First-principles data

Ba5Bi3O (Fmmm, no. 69); r²SCAN; bulk modulus B: 28 GPa
CuCoV2O7 (P1); HSE; calculated energy gap: 2.23 eV
CuMg30O32Zn (Pmmm, no. 47); r²SCAN+U; total magnetic moment per atom: 0.02 μB per atom
C13H21NO2S2 (P21, no. 4); r²SCAN+rVV10; energy spacing of the two uppermost valence bands: 0.00 eV
CaMgO6Si2 (C2/c, no. 15), nitrogen atom occupying an oxygen lattice site (N_O), 8f lattice site located at 0.15, 0.49, 0.43; r²SCAN with HSE06 band edges; ε(+/0) − Ev: 1.38 eV; Ec − ε(+/0): 5.12 eV; ε(0/-) − Ev: 2.86 eV; Ec − ε(0/-): 3.65 eV
ZnCr2O(PO4)2 (Pnma); r²SCAN+U; bulk modulus B: 97 GPa
EuSbO2Cl (Cmcm); r²SCAN; spontaneous magnetization: 0.89 T
Hf2ZrNiPd3As4 (Pm); r²SCAN; Vzz(Zr): -2.58 ×10²¹ V/m²; EFG asymmetry (Zr): 0.14; unsigned quadrupole coupling constant (QCC) of Zr: 11.0 MHz; highest nuclear quadrupole resonance frequency of zirconium: 3.28 MHz; Vzz(Ni): 4.21 ×10²¹ V/m²; EFG asymmetry (Ni): 0.28
CuBe2GaTe4 (I-42m), at 300 K; r²SCAN+rVV10; κL,a: 22 W/(m·K); b-direction phonon thermal conductivity kph: 22 W/(m·K); κ_lat (c axis): 19 W/(m·K)
Ba3O6RuSb2 (P-3m1, no. 164); PBEsol+SOC; DOS within ~0.4 eV of EF: 0.374 states/eV per atom
Mg2O8Ti3 (P63mc, no. 186), chlorine atom occupying an oxygen lattice site (Cl_O), on the 6c site with fractional coordinates (0.16, 0.84, 0.27); r²SCAN with HSE06 band edges (remark: further charges may be stable); number of unpaired electrons (q = +1): 0.00; number of unpaired electrons (q = 0): 1
rhombohedral perovskite KNbO3, (10-11) slab; r²SCAN (remark: may be polar); surface energy per unit area: 0.91 J/m²
BeLiSb (P63mc, no. 186); r²SCAN; bulk modulus B: 58 GPa
GdSbO2Br2 (P4mm), 121Sb Mössbauer spectrum; r²SCAN+rVV10; isomer shift (IS) at the Sb site relative to InSb: -8.61 mm/s; Sb quadrupole coupling constant: 4.31 mm/s; Vzz(Sb): -9.83 ×10²¹ V/m²; EFG asymmetry (Sb): 0.00
Al8Ca3Sc (R3m, no. 160); r²SCAN; plasma frequency: 4.78 eV; vF,rms: 6.51 ×10⁵ m/s; product of electrical resistivity ρ and carrier mean free path λ: 14.4 ×10⁻¹⁶ Ω m²; ħω_p,min: 4.52 eV; maximum plasma frequency: 4.91 eV; ρλ product along the best axis: 13.6 ×10⁻¹⁶ Ω m²
MgO (Fm-3m), temperature: 300, grain: 20; Boltzmann equation in the hybrid HSE06; direction-averaged lattice thermal conductivity κ_lat at 300 K from the HSE06 phonon BTE: 54.43 W/(m·K); lowest principal lattice thermal conductivity (LTC) at 300 K from an HSE06 phonon BTE calculation: 54.43 W/(m·K); max/min LTC anisotropy at 300 K (DFT-HSE06 + BTE): 1.00; HSE06-BTE average phonon linewidth normalized by frequency at 300 K: 0.80 %; proportion of lattice thermal conductivity due to interband phonon tunnelling at 300 K (Boltzmann transport, HSE06): 0.00 %; isotropically averaged κph for 20 nm grains at 300 K at the HSE06 level: 19.2 W/(m·K); vs expt.: thermal conductivity 40 W/(m K) (ceramic, 298 K, approximate typical value, dense, fine-grained)
orthorhombic BaPd(010)/cubic InSb(110); r²SCAN+rVV10; shortest film–substrate distance: 2.59 Å; interface dipole Δ: -2.13 eV
Cr2Hf5N3 (R-3m, no. 166); PET-OMat-S (machine-learned potential); formation energy: -0.92 eV atom⁻¹
CsO6VW (Cc, no. 9); r²SCAN; total magnetic moment per atom: 0.00 μB per atom
Cl5F4Pu4 (I4/m, no. 87); r²SCAN+U; calculated electronic band gap Eg with SOC included: 0.00 eV
Cu2HgIn2S5 (Cm, no. 8), (100) slab, terminated by half a layer of HgS, with CuS beneath and, on the other side, terminated by half a layer of HgS, with In beneath; r²SCAN; mean specific surface energy: 0.58 J/m²; average isotropic surface stress (positive = tensile): 0.6 N/m
Al4CoFe3 (P4/mmm, no. 123), double counting: fixed, bands: r2scan, kelvin: 600; r²SCAN+DMFT at 600 K with a fixed double counting; spectral weight on magnetic ions normalised to the total at the poorer edge of the DMFT energy gap, assigned 0 if there is no gap or a broad band sets it: 0.00 %
BFMg2O3 (R-3c, no. 167); r²SCAN; atomic volume: 15.8 Å^3/atom; vs expt.: BFMg2O3 (Pnma): volume 9.69 Å³/atom (diffraction)
HoNiSi2 (Cmcm); r²SCAN; Vzz(Ni): -0.42 ×10²¹ V/m²; EFG asymmetry (Ni): 0.65; unsigned quadrupole coupling constant (QCC) of Ni: 1.64 MHz; highest nuclear quadrupole resonance frequency of nickel: 0.877 MHz
Pd4Sb4Ti2Zr (Pm, no. 6); r²SCAN; bulk modulus B: 112 GPa
Pm2O3 (Ia-3); r²SCAN; average phonon frequency of the Pm atoms: 148 cm⁻¹; average phonon frequency of the O atoms: 380 cm⁻¹
Ba2In4Pd3Rh (P-4m2, no. 115); r²SCAN; density of states at the Fermi level: 0.67 per eV per atom
Ga0.9375Al0.0625P/AlSb0.0625P0.9375 interface on GaP(001); HSE06 + SOC; conduction band offset Ec(AlP0.9375Sb0.0625) − Ec(Al0.0625Ga0.9375P): -0.610 eV; valence band offset Ev(Al0.0625Ga0.9375P) − Ev(AlP0.9375Sb0.0625): 0.127 eV; calculated Eg(Al0.0625Ga0.9375P): 2.225 eV; calculated Eg(AlP0.9375Sb0.0625): 1.742 eV
KNaAuSb (Amm2); r²SCAN+rVV10; atomic volume: 29.4 Å^3/atom
La12Cu5Sn (Immm); r²SCAN; La 5d projected DOS at the Fermi level (states/eV per La atom): 1.06; La 4f projected DOS at the Fermi level (states/eV per La atom): 0.098; Cu 3d projected DOS at the Fermi level (states/eV per Cu atom): 0.13; Sn 5s projected DOS at the Fermi level (states/eV per Sn atom): 0.020; Sn 5p projected DOS at the Fermi level (states/eV per Sn atom): 0.24
LiNiO4Rh (Imma, no. 74); r²SCAN+U; formation energy: -1.30 eV atom⁻¹
AgAu2Ba8Pd (P2/m, no. 10); r²SCAN; shear modulus: 7.1 GPa; Young's modulus E: 18.6 GPa; Poisson ratio: 0.31; calculated density: 4.84 g/cm^3; K: 16.0 GPa; universal anisotropic index: 0.27